Calculated properties

When SrZnO2 (space group Pnma) (ion: Mn2+) is calculated with a hybrid's calculation of manganese's light (HSE06 ΔSCF on r²SCAN+U's structure, scaled to measurement), the Mn²⁺ emission energy is 2.11 eV.
We ran r²SCAN+rVV10 on Na2PbGeBr6 (space group R3) and found that its energy above the ground-state hull is 35 meV/atom, its cohesive energy (E_coh) is 3.00 eV per atom, its density ρ is 4.36 g cm⁻³ and its SOC-corrected formation energy is -1.141 eV per atom.
When the (010) surface of Li2TlBr5 (space group Cm) is calculated with the study of adsorption in HSE06 (starting from r²SCAN+rVV10's structures), the E_ads of CO (HSE06) is -0.26 eV.
We ran r²SCAN with HSE06 band edges on oxygen substituting for nitrogen in pyrite PtN2 and found that its number of unpaired electrons (q = +1) is 0.00, its number of unpaired electrons (q = 0) is 1 and its number of unpaired electrons (q = -1) is 0.00.
We ran DFT-r2SCAN on Fe4CoNi (space group C2/m) and found that its magnitude of C_Q(Ni) is 7.16 MHz and its highest-frequency Ni NQR line is 3.62 MHz.
When PbAl2O4 (space group Ama2) is calculated with DFT-r2SCAN, the effective electron mass in the c direction is 0.68 m₀, the electron effective mass along a is 0.78 m₀ and the b-axis electron effective mass is 5.7 m₀.
We ran DFT-r2SCAN on Ti5Ru6As (space group Immm) and found that its bare intraband plasma frequency ħω_p is 2.57 eV, its minimum unscreened plasma energy over polarizations is 2.27 eV, its lowest plasmon excitation energy is 13.46 eV, its solar absorptance of an opaque sample is 43 %, its daylight transmission at 10 nm thickness is 11 % and its spectral extent of optical hyperbolicity is 0.00 eV.
We ran r²SCAN with HSE06 band edges on nickel substituting for zinc in LaZnPO (space group P4/nmm) (remark: further charges may be stable) and found that its ZPL (h⁺ capture at q = -1) is 0.80 eV, its lattice reorganization energy λ (h⁺ capture, initial q = -1) is 0.25 eV, its ⟨ħω⟩ (h⁺ capture, initial q = -1) is 25 meV, its HR factor S, lower limit (h⁺ capture, charge state -1) is 10.0, its classical NMP hole-capture barrier (initial charge state -1) is 0.31 eV and its E_em (radiative h⁺ capture, initial charge -1) is 0.55 eV.
We ran r²SCAN+U on MgMn2SnO6 (space group R3) and found that its saturation magnetization is 0.86 T.
We ran r²SCAN+rVV10 on LaAgSnTe3 (space group P21/m) and found that its EFG V_zz (Sn) is -5.90 ×10²¹ V/m² and its EFG asymmetry parameter η at the Sn site is 0.33.
We ran r²SCAN with HSE06 band edges on a vacant bismuth site in CaBi2O4 (space group C2/c) (8f site at (0.08, 0.26, 0.99)) (remark: further charges may be stable) and found that its ZPL (e⁻ capture at q = -2) is 1.92 eV, its Franck–Condon shift for electron capture at charge -2 is 1.29 eV, its average phonon energy for electron capture in charge state -2 is 43 meV, its lower-bound estimate of the Huang–Rhys parameter S for electron trapping in charge state -2 is 30.3 and its classical electron capture barrier for charge state -2 is 0.08 eV.
We ran DFT-r2SCAN on Au3NbSe3Te (space group R3m) and found that its strong-absorption onset (α = 10 μm⁻¹) is 1.821 eV, its reflectivity at 589 nm is 38.12 %, its refractive index at a wavelength of 589 nm is 4.016, its optical extinction coefficient at a wavelength of 589 nm is 0.895, its refractive index at a wavelength of 193 nm is 1.890 and its optical extinction coefficient at a wavelength of 193 nm is 1.122.
We ran r²SCAN+rVV10 shifted to the HSE06 gap on 2H-CrS2 and found that its n(0) is 4.07, its electronic part of the relative permittivity (ε_el) is 16.5, its refractive index at a wavelength of 589 nm is 4.58, its long-wavelength birefringence is 1.521, its Δn(589 nm) is 1.899 and its direct optical absorption onset E_onset at 1 μm⁻¹ is 1.08 eV.
When a pair of Ca_Fe and Fe_Ca antisite defects in double perovskite Ca2FeWO6 (charge: 0) is calculated with r²SCAN+U, the formation energy of a close antisite pair is 1.26 eV.
When La12Ni6Te (space group Im-3) is calculated with DFT-r2SCAN, the optical absorption per unit volume of a small spherical particle in water between 400 and 700 nm is 19 μm²/μm³ and the optical absorption per unit volume of a small spherical particle in water between 700 and 1350 nm is 5.5 μm²/μm³.
We ran r²SCAN+rVV10 on As48Se52 glass (remark: a learned potential made the glass; this method failed its lab check; its conductivities tend to be low) and found that its vibrational thermal conductivity at 600 K in the Allen–Feldman model is 0.156 W/m-K.